formula & space group & case & experiment & theory & remark & result \\
\hline
ZnIn2Se4 & P-42m & -1% biaxial strain in the (001) plane & - & DFT (LDA) & - & lowest zone-center optical phonon frequency (negative if imaginary) 49.59 1/cm \\
K$_{2}$GaScO$_{4}$ & P2/m, monoclinic & - & - & DFT (r2SCAN) & - & lowest zone-center optical phonon frequency (negative if imaginary) 119.9 1/cm \\
ordered ZnS$_{0.4}$Te$_{0.6}$ & Imm2, orthorhombic & - & - & PET-OMat-S+D3(BJ) (machine-learned potential) & - & lowest zone-center optical phonon frequency (negative if imaginary) 42.90 1/cm; Tr(κ$_{L}$)/3 at 300 K 7.558 W/m-K; orientation-averaged phonon thermal conductivity at 300 K for isotopically pure material 7.798 W/m-K \\
TiWVC$_{3}$ & P3m1, trigonal & +1% biaxial strain parallel to (10$\bar{1}$0) & - & DFT (r2SCAN) & - & lowest zone-center optical phonon frequency (negative if imaginary) 95.34 1/cm \\
BiSbSeTe2 & P2/m & +1.5% uniaxial strain along [010] & - & BEEF-vdW & - & lowest zone-center optical phonon frequency (negative if imaginary) 34.80 1/cm \\
SiCl$_{3}$ & R$\bar{3}$, rhombohedral & - & - & rVV10 & - & lowest zone-center optical phonon frequency (negative if imaginary) 36.54 1/cm \\
In$_{5}$GaAs$_{2}$Sb$_{4}$ & C2, monoclinic & - & - & SOGGA & - & lowest zone-center optical phonon frequency (negative if imaginary) 38.52 1/cm \\
Rh2CdHg3 & Cmmm & +3% uniaxial strain along [010], other dimensions held & - & DFT (r2SCAN) & - & lowest zone-center optical phonon frequency (negative if imaginary) 43.90 1/cm \\
ordered Mg$_{0.8}$Zn$_{0.2}$O & I4/mmm, tetragonal & +1.2% biaxial strain parallel to (001) & - & DFT (PBEsol) & - & lowest zone-center optical phonon frequency (negative if imaginary) 130.2 1/cm; Tr(κ$_{L}$)/3 at 300 K 16.60 W/m-K; phonon thermal conductivity κ$_{ph}$ in the plane normal to c at 300 K 18.15 W/m-K; orientation-averaged phonon thermal conductivity at 300 K for isotopically pure material 17.15 W/m-K \\
Ba4N2FCl & R-3m & - & - & DFT (PBEsol) & - & lowest zone-center optical phonon frequency (negative if imaginary) 22.07 1/cm \\
Ni$_{2}$AuAg & Fm$\bar{3}$m, cubic & at the lattice parameters of Ni$_{2}$AuSn & - & DFT (r2SCAN) & - & lowest zone-center optical phonon frequency (negative if imaginary) 119.3 1/cm \\
AgInTe2 & I-42d & at 1.5 GPa & - & DFT (PBEsol) & - & lowest zone-center optical phonon frequency (negative if imaginary) 25.00 1/cm \\
CsHgBiBr$_{3}$Cl$_{3}$ & P1, triclinic & at the lattice parameters of RbHgBiBr$_{3}$Cl$_{3}$ & - & DFT (PBEsol) & - & lowest zone-center optical phonon frequency (negative if imaginary) 13.21 1/cm; orientationally averaged electronic relative permittivity ε$_{r}$,∞ 3.644; zero-frequency electronic refractive index (directional average) 1.909 \\
Zr$_{6}$FeIn$_{2}$ & P$\bar{6}$2m, hexagonal & - & - & DFT (r2SCAN) & - & lowest zone-center optical phonon frequency (negative if imaginary) 61.71 1/cm \\
In$_{5}$N$_{2}$PAs$_{2}$ & R3m, rhombohedral & +2.4% biaxial strain parallel to (0001) & - & DFT (r2SCAN) & - & lowest zone-center optical phonon frequency (negative if imaginary) 34.34 1/cm \\
Sc$_{5}$Cr & Cmmm, orthorhombic & - & - & DFT (r2SCAN) & not the ground state & lowest zone-center optical phonon frequency (negative if imaginary) 56.45 1/cm \\
La6Sb3Se2S & C2/m & +3% uniaxial strain along [010], other dimensions held & - & DFT (r2SCAN) & - & lowest zone-center optical phonon frequency (negative if imaginary) 53.00 1/cm \\
Sn$_{3}$Si$_{5}$GeC$_{3}$ & Cm, monoclinic & - & - & DFT (PBEsol) & - & lowest zone-center optical phonon frequency (negative if imaginary) 94.84 1/cm \\
LaBrI2 & Cmcm & - & - & HSE06+D3 & - & lowest zone-center optical phonon frequency (negative if imaginary) 44.72 1/cm \\
VSi2 & Fddd & -1% biaxial strain in the (100) plane & - & hybrid DFT (HSE06) & - & lowest zone-center optical phonon frequency (negative if imaginary) 214.0 1/cm \\
AlScIrPt & F$\bar{4}$3m, cubic & - & - & PET-MAD-S 1.6 (machine-learned potential) & - & lowest zone-center optical phonon frequency (negative if imaginary) 99.70 1/cm \\
Hf$_{3}$Ru$_{2}$Ni & P4/mmm, tetragonal & - & - & DFT (PBEsol) & - & lowest zone-center optical phonon frequency (negative if imaginary) 72.65 1/cm \\
C15 LaMg2 & Fd-3m & - & - & DFT (PBEsol) & - & lowest zone-center optical phonon frequency (negative if imaginary) 55.30 1/cm \\
marcasite-type FeSe$_{2}$ & Pnnm, orthorhombic & +1% biaxial strain parallel to (010) & unstrained FeSe2 (Pnnm): thermal conductivity = 7.96 W/(m K) (polycrystal, 99.7% dense, 300 K, less the electrons' part, laser flash) & DFT (r2SCAN) & - & lowest zone-center optical phonon frequency (negative if imaginary) 151.0 1/cm; Tr(κ$_{L}$)/3 at 300 K 23.85 W/m-K; orientation-averaged phonon thermal conductivity at 300 K for isotopically pure material 28.40 W/m-K \\